Computed values

r²SCAN predicts that MnPt6Sb [P4/mmm] has a mean atomic volume of 16 A^3/atom.

r²SCAN gives Fe₆Al₂B [#225] a mean atomic volume of 12 A^3/atom.

PET-MAD-S 1.6 (machine-learned potential) predicts that Rh5Sn3 [Cmmm] has a mean atomic volume of 16 A^3/atom.

r²SCAN predicts that ScZr5Zn4 [P4/mmm] has a mean atomic volume of 20 A^3/atom.

r²SCAN predicts that Fe₂CoRh₈ [#12] has a mean atomic volume of 13 A^3/atom.

r²SCAN gives CuGeBi [#216] a mean atomic volume of 22 A^3/atom.

r2SCAN+U gives BiCoSbO₆ [#102] a mean atomic volume of 12 A^3/atom.

r²SCAN predicts that InB₃N₃As [#160] has a mean atomic volume of 10 A^3/atom.

r2SCAN+rVV10 gives ZrN₂O₅ [#2] a mean atomic volume of 14 A^3/atom.

optB88-vdW predicts that Mo4CoP [I422] has a mean atomic volume of 14 A^3/atom.

r²SCAN predicts that CrNi₅ [#123] has a mean atomic volume of 11 A^3/atom.

r2SCAN+U predicts that CsFePO₄ [#4] has a mean atomic volume of 17 A^3/atom.

r²SCAN gives CuMgPtO₄ [#74] a mean atomic volume of 11 A^3/atom.

r²SCAN predicts that In4GaN5 [I-4] (-1.2% biaxial strain in the (001) plane) has a mean atomic volume of 15 A^3/atom.

r²SCAN gives VNi5Pt6 [Cmmm] a mean atomic volume of 13 A^3/atom.

r2SCAN+U gives Rb3La2CeO6 [C2/m] a mean atomic volume of 20 A^3/atom.

PET-MAD-S 1.6 (machine-learned potential) predicts that Sc3Ga2Al3P8 [Cmm2] (-1.6% biaxial strain in the (001) plane) has a mean atomic volume of 22 A^3/atom.

r2SCAN+D3(BJ)-ATM predicts that C2N2 [Pbca] has a mean atomic volume of 16 A^3/atom.

revPBE+D3 predicts that argyrodite-type Ag₈SiS₆ [#33] (remark: it relaxed far from the starting structure) has a mean atomic volume of 19 A^3/atom. In the lab, it shows a volume of 19.59 Å³/atom (diffraction).

r2SCAN+rVV10 predicts that HfSe₃ [#11] has a mean atomic volume of 24 A^3/atom.

r²SCAN predicts that Cd₃GaCr₈AsS₁₅ [#6] has a mean atomic volume of 19 A^3/atom.

r2SCAN+rVV10 predicts that brannerite-type MgV₂O₆ [#12] has a mean atomic volume of 12 A^3/atom. Experimentally, MgV2O6 (C2/m) has a volume of 11.28 Å³/atom (diffraction).

SOGGA11 gives Mn₃GeN₂ [#194] a mean atomic volume of 10 A^3/atom.

GGA-PBEsol gives La₃Rh₄Ga₄ [#71] a mean atomic volume of 20 A^3/atom.